{"formula": "Co3NiPt4", "sg": "I4/mmm, No. 139", "xc": "GGA-PBEsol", "current-weighted MFP at 300 K [nm]": 34, "current spin polarization (majority spin positive) [%]": 80}
{"formula": "Ca3Mg2Cu2P4", "sg": "P-3m1, No. 164", "xc": "r2SCAN meta-GGA", "me* (DOS) [m_e]": 2.4, "effective DOS Nc (T = 300 K) [per cm³]": 9.3e+19, "energy separation to the next conduction band [eV]": 0.03, "hole effective mass [m_e]": 0.32, "density-of-states mass md* for holes [m_e]": 0.92, "effective DOS Nv (T = 300 K) [per cm³]": 2.2e+19}
{"formula": "HfIr", "sg": "P4/mmm", "xc": "r2SCAN meta-GGA", "D(E) averaged from about 0.2 eV below to about 0.2 eV above EF [states/eV per atom]": 0.690, "mean magnitude of the group velocity on the Fermi surface [10⁵ m/s]": 5.279, "polycrystalline shear modulus in the Voigt-Reuss-Hill approximation [GPa]": 72.05, "E_Hill [GPa]": 195.2, "single-crystal elastic constant C11 [GPa]": 321.0, "single-crystal elastic constant C12 [GPa]": 145.4}
{"formula": "Y2PtSe4", "sg": "P2_1/c, No. 14", "xc": "r2SCAN+rVV10", "calculated density [g cm⁻³]": 6.80, "E_coh per atom [eV per atom]": 5.28}
{"formula": "Cs2HfBi2", "sg": "Ibam, No. 72", "xc": "r2SCAN shifted to the HSE06 gap with spin–orbit coupling", "calculated absorption threshold measured from the band-gap energy [eV]": 0.21, "direct absorption onset at α = 10 μm⁻¹ [eV]": 1.13, "absorption coefficient at 589 nm from direct transitions [per μm]": 13, "maximum theoretical PV efficiency for a 0.5-micrometer-thick absorber (direct absorption only) [%]": 14.7}
{"formula": "PBr7 (phosphorus heptabromide)", "sg": "Pnma, No. 62", "xc": "r2SCAN+rVV10", "rms atomic displacement of phosphorus per Cartesian direction at 0 K [Å]": 0.054, "rms atomic displacement of bromine per Cartesian direction at 0 K [Å]": 0.060}
{"formula": "tetragonal GeO2(110) grown on t-ZrO2(100), lattice match 2", "xc": "r2SCAN+rVV10 with HSE06 band edges", "valence band offset (GeO2 relative to ZrO2) [eV]": 0.379, "conduction band offset (GeO2 relative to ZrO2) [eV]": -1.56}
{"formula": "Zn(BF4)2 (zinc fluoroborate)", "sg": "C2/c, No. 15", "xc": "r2SCAN+rVV10", "Pugh ratio (K/G)": 1.86, "longitudinal acoustic velocity [km s⁻¹]": 2.63, "transverse acoustic velocity [km s⁻¹]": 1.47, "Debye-averaged speed of sound [km s⁻¹]": 1.64, "Debye temperature θD [K]": 217, "amorphous limit of the lattice thermal conductivity [W/(m K)]": 0.61}
{"formula": "Nb4MoSb4", "sg": "I4/m", "xc": "r2SCAN meta-GGA", "σ_abs/V for a small spherical nanoparticle in water at λ = 400–700 nm [μm²/μm³]": 12, "σ_abs/V for a small spherical nanoparticle in water at λ = 700–1350 nm [μm²/μm³]": 4.6}
{"formula": "SrSi7P10", "sg": "P1, No. 1", "case": "substitutional O impurity at the P site (OP), site 1a: 0.55 0.16 0.91", "xc": "HSE06 hybrid DFT", "donor level (+/0) above Ev [eV]": 1.34, "donor level (+/0) below Ec [eV]": 0.02}
{"formula": "BiNiPaO6", "sg": "P312", "xc": "r2SCAN+U", "VB1–VB2 splitting in the spin channel of the VBM [eV]": 0.00}
{"formula": "aragonite-type europium(II) carbonate", "xc": "r2SCAN meta-GGA", "RMS atomic displacement (O, a axis, 298 K) [Å]": 0.124, "square root of the b-axis mean-square displacement of O at 298 K [Å]": 0.097, "rms displacement of O along c at 298 K [Å]": 0.102}
{"formula": "ordered KTe0.5S1.5", "sg": "P2_1/c, No. 14", "xc": "r2SCAN+rVV10", "remark": "without LO-TO splitting", "top zone-centre optical mode [cm^-1]": 370, "experiment": "highest zone-centre phonon 371 cm⁻¹ (far-infrared spectroscopy)"}
{"formula": "HfSe2 (hafnium diselenide)", "sg": "R-3m, No. 166", "xc": "rev-vdW-DF2", "lowest zone-center optical phonon frequency (negative if imaginary) [cm^-1]": 90.47, "κl,avg (300 K) [W/(m K)]": 7.230, "κL (⊥ c, 300 K) [W/(m K)]": 9.995, "lattice thermal conductivity in the c direction at 300 K [W/(m K)]": 1.702, "isotopically pure lattice thermal conductivity κ_pure at 300 K, averaged over x, y and z [W/(m K)]": 7.289}
{"formula": "Ba2CaAl2As4", "sg": "C2/m, No. 12", "xc": "r2SCAN+rVV10", "bulk modulus B [GPa]": 48}
{"formula": "ZrTaNb3", "sg": "Cmcm, No. 63", "xc": "r2SCAN meta-GGA", "main component Vzz of the EFG tensor at Zr [×10²¹ V/m²]": 2.33, "ηQ(Zr)": 0.25, "magnitude of the Zr quadrupole coupling constant [MHz]": 9.92, "highest NQR transition frequency for Zr [MHz]": 2.94, "main component Vzz of the EFG tensor at Ta [×10²¹ V/m²]": 2.20, "ηQ(Ta)": 0.62}
{"formula": "non-crystalline SiTe (atomic ratio Si:Te = 21:79)", "xc": "r2SCAN+rVV10", "remark": "a learned potential made the glass; its conductivities tend to be high", "Cahill-Pohl minimum thermal conductivity at 300 K [W/(m K)]": 0.23, "high-T Cahill-Watson-Pohl minimum thermal conductivity [W/(m K)]": 0.23, "longitudinal wave velocity [km s⁻¹]": 2.16, "transverse sound velocity [km s⁻¹]": 1.18}
{"formula": "ScV6Ge6", "sg": "P6/mmm, No. 191", "xc": "r2SCAN meta-GGA", "Sc 3d orbital occupancy per atom": 2.0, "DOS-weighted average of E − EF over occupied Sc 3d states [eV]": -1.85, "V 3d orbital occupancy per atom": 4.0, "DOS-weighted average of E − EF over occupied V 3d states [eV]": -1.74, "Ge 4s orbital occupancy per atom": 1.4, "DOS-weighted average of E − EF over occupied Ge 4s states [eV]": -8.83}
{"formula": "Cs2Cu2PaS4", "sg": "C2/m", "xc": "r2SCAN+rVV10", "cell volume per atom [Å3/atom]": 24.4}
{"formula": "CaPdIn4", "sg": "Pmma", "xc": "r2SCAN meta-GGA", "calculated density [g cm⁻³]": 7.08, "signed distance to the hull of all other phases (positive above) [meV/atom]": 59, "E_coh per atom [eV per atom]": 3.11, "density of states at the Fermi level [per eV per atom]": 0.35}
{"formula": "SmNiSi3", "sg": "Cmmm, No. 65", "xc": "r2SCAN meta-GGA", "plasma energy [eV]": 3.99, "rms band velocity at the Fermi level [×10⁵ m/s]": 6.41, "product of electrical resistivity ρ and carrier mean free path λ [×10⁻¹⁶ Ω m²]": 21.1, "lowest plasma frequency ωp [eV]": 2.56, "max. plasma freq. [eV]": 4.68, "product of bulk resistivity and mean free path (ρ0λ) along the optimal axis [×10⁻¹⁶ Ω m²]": 15.8}
{"formula": "zinc-blende aluminum arsenide", "case": "vacancy-O pair (VAs–OAs)", "xc": "HSE06 hybrid DFT", "remark": "the host may rearrange around O_As–v_As(-1); O_As–v_As can rearrange into a lower defect", "pair binding energy (> 0 is attractive) for Fermi energy at the conduction band edge [eV]": 0.54}
{"formula": "HoScS3", "sg": "Pnma, No. 62", "xc": "r2SCAN meta-GGA", "ΔEf [eV per atom]": -2.29}
{"formula": "BaSrCoO4", "sg": "P2_1/m, No. 11", "xc": "r2SCAN+U", "NN Co–O separation [Å]": 1.78, "NN Sr–O separation [Å]": 2.50, "NN Ba–O separation [Å]": 2.69}